At the r²SCAN level, InLa3S6 [P21212, no. 18] shows a one-dimensional r.m.s. amplitude of vibration of lanthanum atoms at 298 K of 0.088 Å, a one-dimensional r.m.s. amplitude of vibration of indium atoms at 298 K of 0.109 Å and a one-dimensional r.m.s. amplitude of vibration of sulfur atoms at 298 K of 0.096 Å.

According to r²SCAN+rVV10 with HSE06 band edges, Li on the Hg site in ordered Hg0.25Cd0.75Te [I-42m, no. 121] (under the most favorable growth conditions for the defect) has a formation energy (charge +1, Fermi level at VBM) of 1.38 eV, a formation energy (charge 0, Fermi level at VBM) of 0.77 eV and a formation energy (charge -1, Fermi level at VBM) of 0.81 eV.

According to PBEsol, Al5CuTi4 [P-6m2, no. 187] (remark: without LO-TO splitting) has a top zone-centre optical mode of 341 1/cm.

According to HSE06, PtPbF6 [R-3m, no. 166] has a V/N of 14.0 Å³/atom.

According to r²SCAN, PtRuCaSi2 [I-4m2, no. 119] has a C11 of 271 GPa, a C12 of 109 GPa, a C13 of 72.9 GPa, a C33 of 212 GPa, a C44 of 81.0 GPa and a C66 of 129 GPa.

According to r²SCAN and r²SCAN+rVV10, GeSiAsP [P3m1, no. 156] has a highest polar LO phonon frequency of 473 1/cm.

At the PBEsol level, ZnAgCu2 [P4mm, no. 99] shows a softest optical mode frequency at q = 0 (negative if unstable) of 111.5 1/cm.

According to HSE06, Al7P2As3Sb2 [R3m] (+1.5% biaxial strain in the (10-10) plane) has a calculated minimum direct band gap of 1.087 eV, an E(ε) − E(0) of 4.899 meV/atom and an average in-plane stress (σ_xx + σ_yy)/2 (tensile > 0) of 2.154 GPa.

According to rVV10, SiP [R3m, no. 160] (in the GeP lattice) (remark: without LO-TO splitting) has a top zone-centre optical mode of 491 1/cm. Measurements on unstrained SiP (Cmc21) find a highest zone-centre phonon of 554 cm⁻¹ (polarised Raman).

At the r²SCAN+rVV10 level, HfBaTe3 [Pnma, no. 62] shows a valence-band separation E_v1 − E_v2 of 0.00 eV.

At the r²SCAN level, Zn2Pd4TiMg [P4/mmm, no. 123] shows a dip position in the reflection spectrum of 420 nm and a reflectivity at the dip of 47 %.

At the PET-OMat-S (machine-learned potential) level, As on the Se site (site 9 of 9) in MoTa4SSe9 [Cm, no. 8] (sublattice concentration 1/27) (remark: doubtful: it includes the strain energy of another functional's geometry) shows a substitution energy of 1.19 eV.